Simulation summary

Compound, Space group, Case, Method, Remark, Result, experiment
monoclinic O6RuVY, "Pc, no. 7", -, r²SCAN+rVV10, -, V/N 12.1 Å³ per atom, -
monoclinic AsTe2, "C2/m, no. 12", -, r²SCAN+rVV10, -, density ρ 6.21 g/cm3, -
monoclinic magnesium tetraphosphide, "P21/c, no. 14", -, derived from G0W0@HSE06, -, band gap increase from HSE06 to G0W0 0.32 eV, -
orthorhombic dicopper tin trisulfide, "Imm2, no. 44", -, r²SCAN+SOC, -, V/N 20.0 Å³ per atom, Cu2SnS3 (Cc): volume = 20.11 Å³/atom (diffraction)
orthorhombic bismuth vanadate, "Pbcn, no. 60", "H_i, in the growth that favours it most", r²SCAN with HSE06 band edges, -, formation energy ΔEf with the Fermi level at the center of the bandgap -0.04 eV, -
Bi2Te2Se on antimonene, -, -, r²SCAN+rVV10, "unreliable, as it has next to no gap", adhesion energy 13.09 meV/Å^2; interlayer distance d 3.643 angstrom, -
tetragonal Au2MnPd, "I-4m2, no. 119", -, r²SCAN, -, formation energy per atom -0.34 eV/atom, -
monoclinic Co3La8Pd2, "C2/m, no. 12", -, r²SCAN, -, n(La 5d) per atom summed over filled states 2.1; occupied La 5d band center relative to the Fermi level -1.70 eV; n(La 4f) per atom summed over filled states 0.2; occupied La 4f band center relative to the Fermi level -1.57 eV; n(Co 3d) per atom summed over filled states 8.0; occupied Co 3d band center relative to the Fermi level -1.65 eV, -